{"formula": "ordered Ti0.75Zr0.25C", "sg": "P-6m2, #187", "xc": "rSCAN", "remark": "doubtful: it includes the strain energy of another functional's geometry", "formation energy from the elements [eV per atom]": -0.84}
{"formula": "RbBi(SCN)4", "sg": "P21212", "xc": "r2SCAN", "formation energy from the elements [eV per atom]": -0.02}
{"formula": "Sr2ThS4", "sg": "Pbam, #55", "xc": "r2SCAN+rVV10", "formation energy from the elements [eV per atom]": -2.40}
{"formula": "aluminum orthoniobate (AlNbO4)", "sg": "I-4m2, #119", "xc": "PBEsol", "formation energy from the elements [eV per atom]": -2.83}
{"formula": "Fe2ZnC", "sg": "R3m, #160", "xc": "r2SCAN", "formation energy from the elements [eV per atom]": 0.17}
{"formula": "FeNiSb", "sg": "P-62m, #189", "xc": "TPSS", "remark": "not the ground state", "formation energy from the elements [eV per atom]": 0.11}
{"formula": "C9H7BrCuN3O2", "sg": "P-1, #2", "xc": "r2SCAN+rVV10", "formation energy from the elements [eV per atom]": -0.20}
{"formula": "orthorhombic silicon diarsenide", "sg": "Pbam, #55", "xc": "r2SCAN", "formation energy from the elements [eV per atom]": -0.11, "experiment": "formation enthalpy = -0.03835 eV/atom (298 K, direct synthesis drop calorimetry)"}